Calculated properties

Compound	Symmetry	System	Theory	Remark	Result	experiment
SrPbCu2P2	P-3m1	-	MS2	-	DOS near E_F (about ±0.2 eV) 0.272 states/eV per atom	-
Hf2CBi	P6_3/mmc	-	anisotropic Eliashberg theory in r2SCAN	-	Tc within anisotropic Migdal-Eliashberg theory at the r2SCAN level 1.2 K	-
BeS	P6_3mc	-	r2SCAN	-	K/G 1.39; speed of sound (longitudinal) 8.98 km s⁻¹; transverse wave speed c_T 5.44 km s⁻¹; v_m 6.01 km s⁻¹; Debye temperature θ_D 735 K; κ_L,min 1.9 W m⁻¹ K⁻¹	-
RhW4V5	P4/mmm	-	r2SCAN	-	Re(ε) at 633 nm -7.1; ε_2 at 633 nm 23	-
YCoGa2	Cmmm	(111) surface	r2SCAN+rVV10	-	surface energy γ 1.68 J m-2	-
B-Ta2O5	C2/c	S(O), at (0.11, 0.45, 0.97), Wyckoff 8f, defect E_form minimized over allowed chemical potentials	r2SCAN with HSE06 band edges	further charges may be stable	formation energy (charge +4, Fermi level at VBM) -7.85 eV; formation energy (charge +3, Fermi level at VBM) -4.74 eV; formation energy (charge +2, Fermi level at VBM) -2.97 eV; formation energy (charge +1, Fermi level at VBM) -0.34 eV; formation energy (charge 0, Fermi level at VBM) 1.90 eV; formation energy (charge -1, Fermi level at VBM) 6.59 eV	-
Li2BeH4	P21/c	-	r2SCAN shifted to the HSE06 gap	-	n_∞ 1.73; high-frequency relative permittivity 3.00; n at 589 nm 1.77; long-wavelength birefringence 0.018; birefringence (λ = 589 nm) 0.021; Abbe number 30	-
NpHgCs2Br6	Pmmn	-	r2SCAN+U	-	magnetization M 0.00 Bohr magnetons per atom	-
Nb6ON5	I4/mmm	-	SevenNet-0 (machine-learned potential)	-	average volume per atom 12.8 A^3/atom	-
Al2GaAs3	Pmn2_1	(100)-oriented surface, film thickness 8.0 Å	r2SCAN+SOC	doubtful: it includes the strain energy of another functional's geometry	surface energy γ 0.80 J m-2	-
ZnHgMg2Se4	I-42m	-	r2SCAN+rVV10	-	principal EFG component V_zz at the Mg site 0.083 ×10²¹ V/m²; EFG asymmetry (Mg) 0.00; magnitude of C_Q(Mg) 0.398 MHz; highest zero-field quadrupole resonance frequency of the Mg nuclei 0.119 MHz; principal EFG component V_zz at the Zn site -0.63 ×10²¹ V/m²; EFG asymmetry (Zn) 0.00	-
InPd3P	P1	-	r2SCAN	-	absorptive part of the interband relative permittivity at 0.5 eV 60; absorptive part of the interband relative permittivity at 0.75 eV 48; absorptive part of the interband relative permittivity at 1 eV 42; absorptive part of the interband relative permittivity at 1.25 eV 34; absorptive part of the interband relative permittivity at 1.5 eV 26; absorptive part of the interband relative permittivity at 2 eV 17	-
Zn3Cd3S2Te4	P3m1	-	MACE-MPA-0 (machine-learned potential)	-	lowest zone-center optical phonon frequency (negative if imaginary) 20.51 cm⁻¹	-
GaCoMn2	Imm2	at a temperature of 300 K	r2SCAN	-	cubic anharmonic force as a percentage of the harmonic force at classical thermal displacements 14; four-phonon percentage of the total scattering rate of heat-carrying phonons 9; percentage of κ_lat carried by phonon coherences 1	-
Ga3O3(PO4)	R3m	electrons	r2SCAN + SOC	-	Seebeck coefficient (1e+18 cm⁻³ doping, 900 K) -505 μV/K; Seebeck coefficient (1e+19 cm⁻³ doping, 900 K) -309 μV/K; Seebeck coefficient (1e+20 cm⁻³ doping, 900 K) -133 μV/K	-
VInMgO4	P4_122	at a temperature of 300 K	r2SCAN+U	-	κ_lat 17 W m⁻¹ K⁻¹; phonon thermal conductivity of the isotopically pure crystal 17 W m⁻¹ K⁻¹; κ_L at 100 nm grain size 8.4 W m⁻¹ K⁻¹; lattice thermal diffusivity 6.4 mm²/s; C_V per unit volume 2.73 MJ/(m³ K); specific-heat-weighted anharmonic phonon linewidth in percent of frequency 1.2	-
RuNiSb4	P2/m	-	r2SCAN	-	average atomic basin volume of nickel from Bader analysis 13.8 Å^3; average atomic basin volume of ruthenium from Bader analysis 18.6 Å^3; average atomic basin volume of antimony from Bader analysis 24.0 Å^3	-
Al3Sc3SiN5	Cm	short dopant–dopant distance	PET-OMAD-S+D3(BJ) (machine-learned potential)	doubtful: the cells may differ in a second way, such as a distortion that only some of them made, so their differences needn't come from the stated change	pair interaction energy (negative = attractive) -4.605 eV	-
K3SiTe3	C2/m	(110)-oriented surface	r2SCAN+rVV10	-	surface energy γ 0.31 J m-2	-
Ag2PdN4O8	P2_1/c	-	r2SCAN	-	elastic constant C44 6.7 GPa; elastic constant C55 5.4 GPa; elastic constant C66 13.4 GPa; elastic constant C15 -3.2 GPa; elastic constant C25 -3.8 GPa; elastic constant C35 6.1 GPa	-
Al2O3-TiO2-SiO2 glass (29.4 mol% TiO2 and 23.5 mol% SiO2, balance Al2O3)	-	-	r2SCAN+rVV10	a learned potential made the glass	material density 3.234 g/cm^3; tensile modulus 142.503 GPa; ⟨CN_cation⟩ 4.742; average bond length d_avg 1.823 Å; formation energy per atom (E_form) -3.174 eV/atom	-
AlHg2CuS4	I-4	CB electrons	r2SCAN + SOC	The undoped crystal's own electrons and holes change the coefficient by 10 μV/K or more up to 10¹⁸ per cm³ at 600 K and up to 10¹⁹ at 900 K, and the second set's often at heavier doping and lower temperature too. Those values hang on the gap, and on giving electrons and holes the same relaxation time. r2SCAN usually makes a gap too narrow. HSE06 gives these bands a gap of 1.33 eV	Seebeck coefficient (1e+18 cm⁻³ doping, 300 K) -223 μV/K; Seebeck coefficient (1e+19 cm⁻³ doping, 300 K) -80 μV/K; Seebeck coefficient (1e+20 cm⁻³ doping, 300 K) -26 μV/K	-
Ag3Cu2Al3	P3m1	neutral Cu-on-Al antisite (next to 3 Ag and 9 Al), 32-atom cell	HSE06	-	DOS near E_F (about ±0.4 eV) 0.254 states/eV per atom	-
C5H5Br2N	Pca21	at 4.5 GPa	PET-MAD-S 1.6+D3(BJ) (machine-learned potential)	-	average volume per atom 10.7 A^3/atom	C5H5Br2N (Pca21) at ambient pressure: volume 13.59 Å³/atom (293 K, diffraction)